SrFeTiP3O12 (R3c) / r2SCAN+U / first-order pressure coefficient of the electronic gap 44.1 meV/GPa / calculated hydrostatic deformation potential of the gap (dE_g/dlnV) -5.38 eV / calculated hydrostatic deformation potential of the lowest direct gap (dE/d ln V) -5.47 eV / d(log moment)/d(log volume) 0.02 / hydrostatic bulk modulus 122 GPa
NiSrN (Pnma) / r²SCAN / D(EF) 0.066 per eV per atom
PbSnTe2 (P-3m1), m/n superlattice, m = 1, n = 1 / r²SCAN / crystal density 7.044 g cm⁻³ / nearest-neighbor distance averaged over all atoms 3.235 Å / a-axis lattice constant 4.475 Å / cell length c 7.899 Å / average distance d_avg from Pb to the 6 nearest atoms 3.286 Å / average distance d_avg from Sn to the 6 nearest atoms 3.218 Å
CsKPbF6 (P312) / r²SCAN / n(Cs 5p) per atom summed over filled states 6.0 / DOS-weighted average of E − E_VBM over occupied Cs 5p states -3.77 eV / n(K 3p) per atom summed over filled states 6.0 / DOS-weighted average of E − E_VBM over occupied K 3p states -8.92 eV / n(Pb 6s) per atom summed over filled states 0.8 / DOS-weighted average of E − E_VBM over occupied Pb 6s states -5.37 eV
AlInZnTe2Se2 (P1) / HSE / calculated bandgap energy 2.11 eV
NiCo3Zr2 (R-3m) / r²SCAN / d(log moment)/d(log volume) 1.74 / hydrostatic bulk modulus 155 GPa
bismuth selenobromide (BiSeBr) (P2_1/m), +2.25% [010]/[100] shear strain / r2SCAN+D3(BJ) (remark: without LO-TO splitting) / maximum zone-center phonon frequency (no LO-TO splitting) 183 cm-1; vs expt.: BiSeBr (Pnma): highest zone-centre phonon 180 cm⁻¹ (film, Raman)
Y2ZrGa2 (P4/mbm) / r²SCAN / volume 23.6 Å³ per atom
monoclinic zirconia (P2_1/c), oxygen vacancy defect, Wyckoff position 4e at (0.43, 0.17, 0.66) / r2SCAN with HSE06 band edges (remark: further charges may be stable) / no. of unpaired e⁻ (charge +2) 0.00 / no. of unpaired e⁻ (charge +1) 1 / no. of unpaired e⁻ (charge 0) 0.00
HZO (HfZrO4) (Pc), zirconium-site lanthanum next to hafnium-site scandium, ordered alloy structure / HSE (remark: the host may rearrange around La_Zr–Sc_Hf(+2); the host may rearrange around La_Zr(+1); the host may rearrange around Sc_Hf(+1)) / binding energy Eb for (La_Zr-Sc_Hf)²⁺ from La_Zr⁺ + Sc_Hf⁺ (energy cost of separating the pair) 1.04 eV
Sn2Ni9Mn (P4/mmm) / r²SCAN / avg. Bader charge (Mn) 0.69 e / avg. Bader charge (Ni) -0.20 e / avg. Bader charge (Sn) 0.56 e
magnesium orthosilicate (Mg2SiO4) (P-3m1), magnesium-site lithium, Wyck. 3f, x/a = 0.5, y/b = 0, z/c = 0.5 / r2SCAN with HSE06 band edges (remark: further charges may be stable) / no-phonon line energy for electron trapping by the defect in charge state 0 4.79 eV / reorganization energy for electron capture by the q = 0 defect 1.38 eV / avg. phonon energy (e⁻ capture at q = 0) 78 meV / lower limit on the Huang–Rhys factor for electron capture by a center of charge 0 17.7 / classical nonradiative multiphonon (NMP) barrier for electron capture in charge state 0 2.10 eV / PL peak position for radiative electron capture by the 0 charge state 3.41 eV
NbZrY2N4 (P2/m) / r²SCAN / calculated bandgap energy 0.00 eV
NiMoNb6 (I4/mmm) / r²SCAN / volume-normalized absorption cross section of a small nanosphere in water (400–700 nm) 11 μm²/μm³ / volume-normalized absorption cross section of a small nanosphere in water (700–1350 nm) 2.7 μm²/μm³
MoVNb14 (P4/mmm) / r²SCAN / K0 174 GPa
tungsten monosulfide (WS) (I4_1md) / GGA-PBEsol / bulk resistivity × MFP, basal plane 6.834 10⁻¹⁶ Ω m² / (ρλ)_c 12.95 10⁻¹⁶ Ω m²